With an estimate of Ce³⁺'s light (PBEsol ΔSCF and a learned potential's force constants), we obtain for monticellite (CaMgSiO4) (space group Pnma) an estimated Stokes shift of the Ce³⁺ emission of 0.24 eV and an estimated FWHM of each of the two Ce³⁺ emission bands at 300 K of 212 meV.
With an estimate of Ce³⁺'s light (PBEsol ΔSCF and a learned potential's force constants), we obtain for Ba5Si8O21 (space group C2/c) an estimated Stokes shift of the Ce³⁺ emission of 0.17 eV and an estimated FWHM of each of the two Ce³⁺ emission bands at 300 K of 166 meV.
Calculations on calcium magnesium sulfide (CaMgS2) (space group R-3m) with an estimate of Ce³⁺'s light (r2SCAN+U ΔSCF and a learned potential's force constants) yield an estimated Stokes shift of the Ce³⁺ emission of 0.16 eV and an estimated FWHM of each of the two Ce³⁺ emission bands at 300 K of 157 meV.
Calculations on CaY(BO3)(CO3) (space group P2/c) with an estimate of Ce³⁺'s light (PBEsol ΔSCF and a learned potential's force constants) yield an estimated Stokes shift of the Ce³⁺ emission of 0.16 eV and an estimated FWHM of each of the two Ce³⁺ emission bands at 300 K of 167 meV.